Calculated properties

hexagonal CdTe by PBEsol => volume 34.2 A^3/atom [experiment: CdTe (F-43m): volume = 34.01 Å³/atom (diffraction)]